DFT results

Mo6Fe7 (space group R-3m)
functional: r²SCAN
shear modulus μ: 91 GPa

Mn3IrCu2 (space group C2/m)
functional: r²SCAN
incompressibility: 143 GPa

sulvanite-type VCu₃Te₄ (space group P4̄3m), samarium atom occupying a copper lattice site, in the growth regime where the defect forms most readily
functional: r²SCAN+rVV10 with HSE06 band edges
energy of formation for net charge +2 with the electron chemical potential at the VBM: 1.84 eV
energy of formation for net charge +1 with the electron chemical potential at the VBM: 1.97 eV
energy of formation for net charge 0 with the electron chemical potential at the VBM: 2.54 eV
energy of formation for net charge -1 with the electron chemical potential at the VBM: 3.37 eV

Ca5 Mg1 (space group P4/mmm, No. 123)
functional: SevenNet-l3i5 (machine-learned potential)
remark: doubtful: it relaxed to a cell whose proportions differ from the given one's by over 8%
lowest zone-center optical phonon frequency (negative if imaginary): 52.03 cm⁻¹

I-42d CdSnP2(110)/I-42d ZnSnAs2(110) junction
functional: r²SCAN+rVV10 with HSE06 band edges
remark: not checked against measurements
valence band offset ΔE_v (positive if lower in ZnSnAs2): -0.43 eV
conduction band offset ΔE_c (positive if lower in ZnSnAs2): 0.12 eV

K2LiGaF6 (space group Fm-3m), Ni on Li's site
functional: r²SCAN with HSE06 band edges
remark: further charges may be stable
emission bandwidth at 300 K for hole capture by a center of charge 0: 0.80 eV

Ag1 Al4 La2 Pt3 (space group P-4m2, No. 115)
functional: r²SCAN
unscreened Drude plasma energy: 4.25 eV
smallest principal Drude plasma energy ħω_p: 2.84 eV
lowest volume plasmon energy E_p: 13.27 eV
plasmonic figure of merit −ε′/ε″ at 633 nm: 0.58
absorptance averaged over the solar spectrum in the opaque limit: 37 %
visible light transmittance of a 10 nm film: 34 %

Ni2Mn3W(PO4)6 (space group P1)
functional: r²SCAN+U
Pugh's ratio B/G: 2.89
longitudinal elastic wave velocity (v_l): 6.43 km/s
speed of sound (transverse waves): 3.12 km/s
average sound velocity: 3.51 km/s
Debye temperature θ_D: 454 K
minimum lattice contribution to the thermal conductivity: 1.3 W/(m K)

Ag1 Cd1 Cl6 Mn1 (space group P-31c, No. 163)
functional: r²SCAN+U
average Bader volume per Ag atom: 18.2 Å3
average Bader volume per Cd atom: 15.9 Å3
average Bader volume per Mn atom: 10.2 Å3
average Bader volume per Cl atom: 27.6 Å3

Heusler NbCo2Al (space group Fm-3m, No. 225), -1% [001] uniaxial strain
functional: r²SCAN
D(E) averaged from about 0.2 eV below to about 0.2 eV above E_F: 0.213 states/eV per atom
Fermi velocity averaged over the Fermi surface: 4.608 10⁵ m/s
degree of spin polarisation around E_F: 99.98 %
highest spin magnetic moment among all atomic sites: 1.186 Bohr magnetons
expt.: unstrained NbCo2Al (Fm-3m): ordered moment 0.67 μB (for Co)

O1 P1 Y1 Zn1 (space group R-3m, No. 166), V(Y) defect, in the growth regime where the defect forms most readily
functional: r²SCAN with HSE06 band edges
energy of formation for net charge +1 with the electron chemical potential at the VBM: 4.67 eV
energy of formation for net charge 0 with the electron chemical potential at the VBM: 3.94 eV
energy of formation for net charge -1 with the electron chemical potential at the VBM: 3.97 eV
energy of formation for net charge -2 with the electron chemical potential at the VBM: 4.06 eV
energy of formation for net charge -3 with the electron chemical potential at the VBM: 4.27 eV

Sr2Pt7Al12 (space group P-6)
functional: r²SCAN
formation energy: -1.0 eV atom⁻¹

Ir2 Ni1 (space group Immm, No. 71)
functional: SG4
D(E) averaged from about 0.2 eV below to about 0.2 eV above E_F: 1.102 states/eV per atom
Fermi velocity averaged over the Fermi surface: 3.694 10⁵ m/s
direction-averaged ω_p: 6.217 eV
orientationally averaged ρλ figure of merit: 6.000 10⁻¹⁶ Ω m²

I3 Li1 Mn1 (space group C2/m, No. 12)
functional: r²SCAN+U+rVV10
AFM–PM transition temperature T_N: 11 K
mean-field ordering temperature: 76 K
θ_CW: -77 K
width of the magnon spectrum: 7.9 meV
spin-wave velocity along the fastest direction: 5.0 km/s

Ge3 Sr2 Zn1 (space group P6_3/mmc, No. 194)
functional: r²SCAN
CIELAB lightness L*: 76
CIELAB a* (+ red, − green): -2
CIELAB b* (+ yellow, − blue): 4
chroma in the CIE L*a*b* colour space: 5

Tl4V2O7 (space group P-3m1), holes
functional: r²SCAN + SOC
maximum S²σ/τ at 300 K for abs(S) ≥ 100 μV/K: 3.6 ×10¹⁰ W/(m K² s)